{"compound": "Li2Sn2S3", "space_group": "C2/m", "method": "r²SCAN+rVV10", "energy of formation [eV/atom]": -0.90}
{"compound": "Ba2Al2Te5", "space_group": "R-3m", "method": "DFT (r2SCAN)", "net moment [μB/atom]": 0.00}
{"compound": "Cu2HgSnTe4", "space_group": "I-42m", "system": "Te-site Se, 1 in 16", "method": "DFT (r2SCAN)", "lattice constant a [Å]": 6.240, "lattice constant c [Å]": 12.29, "mean distance from the doped site to its 4 nearest neighbours [Å]": 2.569, "change in volume per atom [%]": -1.210}
{"compound": "Sc2HfRh2", "space_group": "P-3m1", "method": "DFT (LDA)", "density of states within about 0.2 eV of the Fermi level [states/eV per atom]": 0.685}
{"compound": "Sr-hardystonite (Sr2ZnSi2O7)", "system": "Si-on-Zn antisite defect", "method": "r²SCAN with HSE06 band edges", "remark": "further charges may be stable", "transition level above valence band (+2/0) [eV]": 4.64, "transition level below conduction band (+2/0) [eV]": 1.17}
{"compound": "AlSe", "space_group": "C2/m", "method": "r²SCAN+rVV10", "electron mass (at 2° from the normal to the bc plane) [m_e]": 0.38, "electron mass (along b) [m_e]": 0.44, "electron mass (at 2° from c) [m_e]": 0.72}
{"compound": "Zr3B4", "space_group": "Immm", "method": "DFT (r2SCAN)", "permittivity at 633 nm (ε1)": 5.6, "permittivity at 633 nm (ε2)": 15}
{"compound": "CuCdCr4O8", "space_group": "I-4m2", "method": "r²SCAN+U", "energy above hull [meV/atom]": 22, "density [g/cm³]": 5.62}
{"compound": "Cd10P2O4S9F4", "space_group": "P1", "method": "hybrid DFT (HSE06)", "computed least direct gap [eV]": 2.27}
{"compound": "Ba2VO3H", "space_group": "Immm", "system": "at 3 GPa", "method": "DFT (r2SCAN)", "remark": "doubtful: the result may have an error that comes from the set-up or the analysis", "largest spin moment on one atom [μB]": 1.467}
{"compound": "h-BN", "system": "As interstitial", "method": "hybrid DFT (HSE06)", "transition level above valence band (-1/-3) [eV]": 4.62, "transition level below conduction band (-1/-3) [eV]": 0.90}
{"compound": "AlP", "space_group": "P42/mnm", "method": "hybrid DFT (HSE06)", "computed least direct gap [eV]": 2.58, "computed band gap with spin-orbit coupling [eV]": 2.51, "lab value": "AlP (F-43m): band gap 2.45 eV (300 K, indirect absorption edge); AlP (zincblende, F-43m): smallest direct gap 3.63 eV (at zone centre, extrapolated to 0 K)"}
{"compound": "ZnGaAlSe4", "space_group": "I-4", "method": "DFT (r2SCAN)", "energy above hull [meV/atom]": 10, "cohesive energy [eV/atom]": 3.44, "density [g/cm³]": 4.72}
{"compound": "ludwigite-type MgFe2O2(BO3)", "method": "r²SCAN+U shifted to the HSE06 gap", "computed onset above band gap [eV]": 0.00, "onset of direct absorption at 10 per μm [eV]": 1.84, "efficiency of an ideal solar cell 0.5 μm thick by direct absorption [%]": 20.6}
{"compound": "BaPt2Al9", "space_group": "I41/amd", "method": "DFT (r2SCAN)", "remark": "metallic, and in good metals electrons carry most of the heat", "bulk over shear modulus": 1.78, "longitudinal sound speed [km/s]": 5.21, "transverse sound speed [km/s]": 2.95, "mean sound speed [km/s]": 3.28, "Debye temperature [K]": 375, "minimum lattice thermal conductivity [W/(m K)]": 0.91}
{"compound": "IrO2", "space_group": "P42/mnm", "method": "r²SCAN+rVV10", "mean surface energy of the equilibrium shape [J/m²]": 2.25, "share of the equilibrium shape on its main form of face [%]": 44, "flatness of the equilibrium shape": 1, "elongation of the equilibrium shape": 1.02, "sphericity of the equilibrium shape": 0.927, "formation energy of a 5 nm particle [eV per atom]": -0.796}